Computed values

According to r²SCAN, BeSeO4 (I-4) has an atomic volume of 12.9 Å³ per atom.

At the r²SCAN level, Sr₄MgAg (P2₁/m, monoclinic) shows an atomic volume of 41.3 Å³ per atom.

According to r²SCAN, Ba₂PtIrO₆ (C2/m, monoclinic) has an atomic volume of 14.8 Å³ per atom.

According to r²SCAN, VRhZn (P4/nmm) has an atomic volume of 13.4 Å³ per atom.

As measured, BaBe2(BO3)2 (Fddd) has a volume of 10.89 Å³/atom (diffraction). At the r²SCAN level, BaBe₂(BO₃)₂ (C2/c, monoclinic) shows an atomic volume of 10.6 Å³ per atom.

At the r2SCAN+rVV10 level, RaPoI (Immm, orthorhombic) shows an atomic volume of 47.6 Å³ per atom.

According to MACE-MPA-0 (machine-learned potential), Ba₂BeN₂ (I4/mmm, tetragonal) (+1.5% uniaxial strain along [100]) has an atomic volume of 20.7 Å³ per atom.

According to r²SCAN, BaSrCu₄ (P6/mmm, hexagonal) has an atomic volume of 23.3 Å³ per atom.